## LaIrGe (I4$_{1}$md, No. 109), element: Ge
r2SCAN, harmonic, at constant volume results
constant-volume heat capacity at 298 K (r2SCAN, harmonic approximation): 72.3 J/(mol K)

## scheelite-type BaWO$_{4}$
DFT-PBEsol results
minimum optical phonon frequency ω$_{min}$ at the Γ point (imaginary modes negative): 57.85 cm^-1
direction-averaged CLTE at room temperature: 11.96 ppm/K
mode-averaged Grüneisen parameter at room temperature: 1.140
heat capacity C$_{p}$ at room temperature: 118.20 J/(mol K)
absolute entropy at 298.15 K: 156.18 J/(mol K)
experiment: linear thermal expansion coefficient = 4.43 10⁻⁶/K (scheelite, in the basal plane, 303 K, X-ray powder diffraction), heat capacity = 133.8 J/(mol K) (298 K), standard entropy = 154.1 J/(mol K) (298 K)

## HfAl$_{3}$B$_{8}$ (P6/mmm, No. 191)
DFT-PBEsol results
direction-averaged CLTE at room temperature: 8.739 ppm/K
mode-averaged Grüneisen parameter at room temperature: 1.768
heat capacity C$_{p}$ at room temperature: 197.2 J/(mol K)
absolute entropy at 298.15 K: 158.2 J/(mol K)

## ordered ZnS$_{0.5}$Te$_{0.5}$ (P3m1, No. 156)
PET-OMAD-S (machine-learned potential) results
minimum optical phonon frequency ω$_{min}$ at the Γ point (imaginary modes negative): 47.61 cm^-1
direction-averaged CLTE at room temperature: 6.695 ppm/K
α$_{⊥c}$(300 K): 8.231 ppm/K
α$_{c}$ at room temperature: 3.623 ppm/K
mode-averaged Grüneisen parameter at room temperature: 0.707
heat capacity C$_{p}$ at room temperature: 47.12 J/(mol K)

## Al$_{3}$PSb$_{2}$ (P3m1, No. 156)
DFT-PBEsol results
absolute entropy at 298.15 K: 178.68 J/(mol K)

## BaAlSiH (Cm, No. 8)
DFT-PBEsol results
direction-averaged CLTE at room temperature: 11.54 ppm/K
mode-averaged Grüneisen parameter at room temperature: 1.148
heat capacity C$_{p}$ at room temperature: 74.36 J/(mol K)
absolute entropy at 298.15 K: 95.16 J/(mol K)

## BC2P (I-42d)
r2SCAN, harmonic results
upper-to-lower edge frequency ratio of the lowest phonon band gap (r2SCAN, 1 if no gap): 1
DFT-r2SCAN zero point energy: 133.0 meV per atom
entropy of lattice vibrations at 298 K at the r2SCAN level: 22.0 J/(mol K)

## La$_{2}$ThBe$_{3}$Si$_{3}$ (P6$_{3}$/mmc, No. 194)
PBEsol, quasi-harmonic to first order, at constant pressure, with the electrons' part, if any results
constant-pressure heat capacity at room temperature calculated with PBEsol: 196.2 J/(mol K)

## smithsonite (ZnCO3) (R-3c)
DFT-PBEsol results
average electronic part of the relative permittivity: 3.486
direction-averaged CLTE at room temperature: 10.87 ppm/K
mode-averaged Grüneisen parameter at room temperature: 1.460
heat capacity C$_{p}$ at room temperature: 80.05 J/(mol K)
absolute entropy at 298.15 K: 80.85 J/(mol K)
isotropically averaged refractive index n(λ → ∞): 1.867
experiment: linear thermal expansion coefficient = 23.51 10⁻⁶/K (calcite type, along c, 298 K), heat capacity = 79.71 J/(mol K) (smithsonite, 298 K), standard entropy = 82.43 J/(mol K) (298 K), refractive index = 1.7

## NaScSe$_{2}$ (R-3m, No. 166)
DFT-PBEsol results
absolute entropy at 298.15 K: 138.84 J/(mol K)

## body-centered cubic Ta
DFT-PBEsol results
direction-averaged CLTE at room temperature: 6.555 ppm/K
mode-averaged Grüneisen parameter at room temperature: 1.752
heat capacity C$_{p}$ at room temperature: 25.42 J/(mol K)
absolute entropy at 298.15 K: 41.25 J/(mol K)
experiment: linear thermal expansion coefficient = 6.6 10⁻⁶/K (bcc, 298 K), Grüneisen parameter = 1.64 (300 K, thermodynamic value), heat capacity = 25.7 J/(mol K) (bcc, 293 K), standard entropy = 41.51 J/(mol K) (bcc, 298 K)

## BeB$_{2}$O$_{4}$ (Cc, No. 9)
r2SCAN, harmonic results
upper-to-lower edge frequency ratio of the lowest phonon band gap (r2SCAN, 1 if no gap): 1
DFT-r2SCAN zero point energy: 130.8 meV per atom
entropy of lattice vibrations at 298 K at the r2SCAN level: 44.8 J/(mol K)

## NiZr$_{2}$N$_{2}$ (I4/mmm, No. 139)
PBEsol, harmonic results
ω$_{max}$ (PBEsol phonons): 641 cm^-1
largest imaginary phonon frequency from PBEsol (shown as negative, 0 if none): 0 cm^-1
lowest non-acoustic phonon frequency at Γ using the PBEsol functional (negative values denote imaginary modes): 163 cm^-1
PBEsol harmonic phonon heat capacity C$_{V}$ at 298 K: 98.5 J/(mol K)

## cubic LiZnSb, element: Sb
PBEsol, harmonic results
edge ratio ν$_{high}$/ν$_{low}$ of the lowest-frequency vibrational band gap calculated with PBEsol (1 if no gap opens): 1.3
ZPE (PBEsol): 31.6 meV per atom
S$_{vib}$ (298 K, PBEsol): 102.0 J/(mol K)
average Sb vibrational frequency (PBEsol): 116 cm^-1
antimony mean force constant ⟨F⟩ calculated with PBEsol: 113 N/m
single-axis r.m.s. vibration amplitude of antimony at 0 K calculated with the PBEsol functional: 0.0383 Å

## Sr$_{3}$O(OH)$_{4}$ (R-3m, No. 166)
PET-MAD, harmonic (on a structure that the potential relaxed and DFT didn't) results
upper-to-lower edge frequency ratio of the lowest phonon band gap (machine-learning potential, 1 if no gap): 5.02
MLIP zero-point energy E$_{ZPE}$: 125.9 meV per atom
vibrational entropy at 298 K from a machine-learning potential: 262 J/(mol K)
harmonic heat capacity at 298 K by a learned potential: 222 J/(mol K)

## WP (P-6m2, No. 187)
PET-OMAD-S (machine-learned potential) results
minimum optical phonon frequency ω$_{min}$ at the Γ point (imaginary modes negative): 394.7 cm^-1
direction-averaged CLTE at room temperature: 4.855 ppm/K
α$_{⊥c}$(300 K): 2.763 ppm/K
α$_{c}$ at room temperature: 9.040 ppm/K
mode-averaged Grüneisen parameter at room temperature: 1.370
heat capacity C$_{p}$ at room temperature: 42.90 J/(mol K)

## Li$_{2}$Ag$_{5}$In (I4/mmm, No. 139)
PBEsol, harmonic results
edge ratio ν$_{high}$/ν$_{low}$ of the lowest-frequency vibrational band gap calculated with PBEsol (1 if no gap opens): 1.5
ZPE (PBEsol): 29.2 meV per atom
S$_{vib}$ (298 K, PBEsol): 299.2 J/(mol K)

## theta-Al$_{2}$Cu, P = 3 GPa
PET-OMAD-S (machine-learned potential) results
absolute entropy at 298.15 K: 83.85 J/(mol K)

## ordered Sr$_{0.25}$Ca$_{0.75}$ (Pm-3m, No. 221)
DFT-PBEsol results
direction-averaged CLTE at room temperature: 20.86 ppm/K
mode-averaged Grüneisen parameter at room temperature: 1.032
heat capacity C$_{p}$ at room temperature: 25.76 J/(mol K)
absolute entropy at 298.15 K: 45.36 J/(mol K)

## Cs3RbF4 (Pm-3m)
DFT-PBEsol results
average electronic part of the relative permittivity: 2.351
direction-averaged CLTE at room temperature: 36.88 ppm/K
mode-averaged Grüneisen parameter at room temperature: 1.858
heat capacity C$_{p}$ at room temperature: 206.08 J/(mol K)
absolute entropy at 298.15 K: 364.64 J/(mol K)
isotropically averaged refractive index n(λ → ∞): 1.533

## KAuO$_{2}$ (Cmcm, No. 63)
r2SCAN+rVV10, harmonic, at constant volume results
constant-volume heat capacity at 298 K (r2SCAN, harmonic approximation): 81.2 J/(mol K)

## Li (Im-3m)
DFT-PBEsol results
mode-averaged Grüneisen parameter at room temperature: 0.786
heat capacity C$_{p}$ at room temperature: 23.48 J/(mol K)
absolute entropy at 298.15 K: 27.28 J/(mol K)
experiment: Grüneisen parameter = 0.93 (thermal expansion), heat capacity = 24.8 J/(mol K) (298.15 K, evaluated compilation), standard entropy = 28 J/(mol K) (298.2 K, heat capacity integration)

## alpha-PbF$_{2}$ (Pnma, No. 62)
r2SCAN, quasi-harmonic to first order, at constant pressure, with the electrons' part, if any results
C$_{P}$ (r²SCAN, T = 300 K): 72.0 J/(mol K)
experiment: heat capacity = 72.3 J/(mol K) (α, 298.15 K)

## ZrPtSn (Pnma, No. 62), element: Sn
PBEsol, harmonic, at constant volume results
PBEsol harmonic phonon heat capacity C$_{V}$ at 298 K: 71.7 J/(mol K)